Computed values

Mn3Pd7 (30-1) surface [C2/m] by r²SCAN → work function 4.58 eV
YAgW2O8 [P1] by r²SCAN → electron density of states mass 3.0 m_e, effective density of conduction states at 300 K 1.3e+20 per cm³, distance to the next conduction band 0.45 eV, hole mass 3.7 m_e, hole density of states mass 4.9 m_e, effective density of valence states at 300 K 2.7e+20 per cm³
Fm-3m Au(111) on P-3m1 PtS2(0001) by r2SCAN+rVV10 (remark: this method failed a lab check: work of separation) → work of separation 0.861 J/m²
Li4GaRuO6 [C2] by HSE → theoretical least direct gap 2.88 eV
Pa-3 PtP2(100)/P-43m Cu3NbS4(100) by r2SCAN+rVV10 → shortest distance across 2.48 Å
ZrNiAuAl [P-6m2] by r²SCAN → states at the Fermi level 0.52 per eV per atom
Zr4InGe7 [I-4m2] by r²SCAN → states at the Fermi level 0.23 per eV per atom
CuGaTiTe3 [P21/m] by r2SCAN+rVV10 → reflectance (450 nm) 43 %, reflectance (550 nm) 48 %, reflectance (633 nm) 50 %, reflectance (650 nm) 50 %
RbCu(SO4)2 [P-1] by HSE → theoretical band gap 2.17 eV
WTaRh6 [P-6m2] by r2SCAN+SOC → formation energy -0.45 eV per atom
LaCuO2 [P63/mmc] by first-order quasi-harmonic phonons in HSE06 (with r2SCAN's k-mesh correction) → volume at 300 K with vibrations by HSE06 18.20 Å³ per atom, share of the positive part of the expansion at 300 K that modes with a negative Grüneisen parameter cancel, by HSE06 27 % [expt.: LaCuO2 (R-3m): volume 18.10 Å³/atom (diffraction)]
Pm-3m ScAl3(100)/P42/mnm MgF2(100) by r2SCAN+rVV10 → shortest distance across 2.16 Å, interface dipole -0.0799 eV
MgMn6SiO12 [I41/acd] by r2SCAN+U → energy above hull 0.0 meV/atom, density 4.60 g/cm³
R-3c LaAlO3(01-12) covered by C2/c Y2MoO6(100) by r2SCAN+rVV10 with HSE06 band edges → conduction offset (film less substrate) -1.89 eV
Tl2Sc2SnS6 [C2/m] by r2SCAN+rVV10 → volume 24.8 Å³ per atom
TiCr2S6 [C2/m], ε_[010] = -0.75%, uniaxial by r2SCAN+rVV10 → net magnetic moment 0.49 μB per atom